Calculated properties

* trigonal TiZr2C3 (P-3m1): DFT (PBEsol) resistivity from phonons at 300 K (in the basal plane) 17.42 μΩ cm, resistivity from phonons at 300 K (along c) 15.29 μΩ cm, electron-phonon coupling constant λ 0.191, electrons' mean free path at 300 K 19.41 nm
* trigonal NbTiN (P3m1): DFT (r2SCAN) resistivity from phonons at 300 K (in the basal plane) 39.60 μΩ cm, resistivity from phonons at 300 K (along c) 25.73 μΩ cm, electron-phonon coupling constant λ 0.243, electrons' mean free path at 300 K 9.435 nm
* Pt2Al3 (P-3m1): DFT (r2SCAN) resistivity from phonons at 300 K (in the basal plane) 5.112 μΩ cm, resistivity from phonons at 300 K (along c) 9.364 μΩ cm, electron-phonon coupling constant λ 0.172, electrons' mean free path at 300 K 30.50 nm
* ZrTi3N4 (P4/mmm): DFT (PBEsol) resistivity from phonons at 300 K (in the basal plane) 20.56 μΩ cm, resistivity from phonons at 300 K (along c) 21.59 μΩ cm, electron-phonon coupling constant λ 0.820, electrons' mean free path at 300 K 3.471 nm
* tetragonal TiH2 (I4/mmm), fixed ZrH2 cell: DFT (r2SCAN) resistivity from phonons at 300 K (in the basal plane) 41.08 μΩ cm, resistivity from phonons at 300 K (along c) 39.81 μΩ cm, electron-phonon coupling constant λ 0.275, electrons' mean free path at 300 K 5.400 nm [measured: unstrained TiH2 (Fm-3m): resistivity 71 μΩ cm (polycrystal, 298 K, AC impedance at 10 Hz)]
* hcp Hf, under 4 GPa: DFT (r2SCAN) resistivity from phonons at 300 K (in the basal plane) 26.62 μΩ cm, resistivity from phonons at 300 K (along c) 24.46 μΩ cm, electron-phonon coupling constant λ 0.380, electrons' mean free path at 300 K 5.785 nm [measured: Hf (P63/mmc) at ambient pressure: electron–phonon coupling constant 0.34 (by McMillan's formula); Hf (hexagonal, P63/mmc) at ambient pressure: resistivity 32 μΩ cm (single crystal, in the basal plane, 273 K), resistivity 32.7 μΩ cm (single crystal, along c, 273 K)]
* trigonal NbTaC (P3m1), fixed TaNbN cell: DFT (r2SCAN) resistivity from phonons at 300 K (in the basal plane) 17.54 μΩ cm, resistivity from phonons at 300 K (along c) 14.29 μΩ cm, electron-phonon coupling constant λ 0.191, electrons' mean free path at 300 K 16.29 nm
* tetragonal AgTi2 (I4/mmm), fixed Zr2Ag cell: DFT (PBEsol) resistivity from phonons at 300 K (in the basal plane) 46.16 μΩ cm, resistivity from phonons at 300 K (along c) 32.76 μΩ cm, electron-phonon coupling constant λ 0.358, electrons' mean free path at 300 K 4.705 nm
* fluorite-type CoSi2, uniaxial strain ∥ [001]: -3%: DFT (PBEsol) resistivity from phonons at 300 K (in the basal plane) 8.922 μΩ cm, resistivity from phonons at 300 K (along c) 9.709 μΩ cm, electron-phonon coupling constant λ 0.383, electrons' mean free path at 300 K 10.71 nm [measured: unstrained CoSi2 (Fm-3m): resistivity 17.25 μΩ cm; unstrained CoSi2 (fluorite, Fm-3m): resistivity 15 μΩ cm (298 K, approximate)]
* D022 Al3Ti, under 6 GPa: DFT (r2SCAN) resistivity from phonons at 300 K (in the basal plane) 8.059 μΩ cm, resistivity from phonons at 300 K (along c) 8.713 μΩ cm, electron-phonon coupling constant λ 0.156, electrons' mean free path at 300 K 18.01 nm [measured: Al3Ti (I4/mmm): resistivity 20 μΩ cm (film, approximate value)]
* tetragonal AlNaSi (P4/nmm): DFT (PBEsol) (remark: doubtful) resistivity from phonons at 300 K (in the basal plane) 63.68 μΩ cm, resistivity from phonons at 300 K (along c) 1964 μΩ cm, electron-phonon coupling constant λ 0.312, electrons' mean free path at 300 K 7.171 nm [measured: resistivity 900 μΩ cm (anti-PbFCl type, tetragonal, single crystal, in the basal plane, 300 K, four-terminal resistivity), resistivity 19700 μΩ cm (tetragonal anti-PbFCl type, along c, 300 K, electrical transport)]
* tetragonal Al2TiTa (P4/mmm), 1:1 superlattice: DFT (r2SCAN) resistivity from phonons at 300 K (in the basal plane) 13.77 μΩ cm, resistivity from phonons at 300 K (along c) 15.99 μΩ cm, electron-phonon coupling constant λ 0.350, electrons' mean free path at 300 K 8.116 nm
* trigonal MoHfCO (P3m1), fixed HfMoCN cell: DFT (PBEsol) resistivity from phonons at 300 K (in the basal plane) 42.22 μΩ cm, resistivity from phonons at 300 K (along c) 386.7 μΩ cm, electron-phonon coupling constant λ 0.424, electrons' mean free path at 300 K 3.854 nm
* trigonal CuRh (P3m1), fixed AlCu cell: DFT (PBEsol) resistivity from phonons at 300 K (in the basal plane) 13.79 μΩ cm, resistivity from phonons at 300 K (along c) 19.13 μΩ cm, electron-phonon coupling constant λ 0.327, electrons' mean free path at 300 K 5.566 nm